Simulation summary

We ran PBEsol on InGaSe2 (space group Pmn21) (remark: doubtful) and found that its mean high-frequency relative permittivity is 13.92 and its long-wavelength index of refraction (isotropic average) is 3.731.
We ran PBEsol on BrCl3Cs2InK (space group Pm, no. 6) and found that its mean high-frequency relative permittivity is 3.046 and its long-wavelength index of refraction (isotropic average) is 1.745.
We ran PBEsol on RbCdBiF6 (space group P312) and found that its mean high-frequency relative permittivity is 2.313, its long-wavelength index of refraction (isotropic average) is 1.521 and its signed birefringence (nε − nω) is -0.125.
When SrO (Fm-3m) is measured, the electronic permittivity is 3.46. When SrO (rock-salt, Fm-3m) is measured, the refractive index is 1.87 (at 589 nm). We ran r²SCAN+D3(BJ) on SrO (space group P63/mmc) and found that its mean high-frequency relative permittivity is 3.626, its long-wavelength index of refraction (isotropic average) is 1.904 and its signed birefringence (nε − nω) is 0.036.
In the lab, ZnGeN2 (alloy, P63mc) shows a refractive index of 2.35 (film, at 632.8 nm, rutile prism coupling). We ran PBEsol on zinc germanium nitride (ZnGeN2) (space group R-3m, no. 166) (remark: doubtful) and found that its mean high-frequency relative permittivity is 8.635 and its long-wavelength index of refraction (isotropic average) is 2.938.
As measured, CaAs2O6 (P-31m) has a refractive index of 1.635 (at 589 nm, greatest principal value). When CaAs2O6 (space group C2/m) is calculated with PBEsol, the mean high-frequency relative permittivity is 3.191 and the long-wavelength index of refraction (isotropic average) is 1.786.
When AgAlS4Zn2 (space group I-42m, no. 121) is calculated with r2SCAN, the mean high-frequency relative permittivity is 5.407, the long-wavelength index of refraction (isotropic average) is 2.325 and the signed birefringence (nε − nω) is -0.031.
When CaSe4TeZn4 (space group Imm2, no. 44) (+3% shear strain between [100] and [010]) is calculated with PBEsol (remark: doubtful), the mean high-frequency relative permittivity is 7.083 and the long-wavelength index of refraction (isotropic average) is 2.662.
We ran PBEsol on ordered Mg0.4Cd0.4Hg0.2Se (space group Imm2, no. 44) (remark: doubtful) and found that its mean high-frequency relative permittivity is 6.993 and its long-wavelength index of refraction (isotropic average) is 2.644.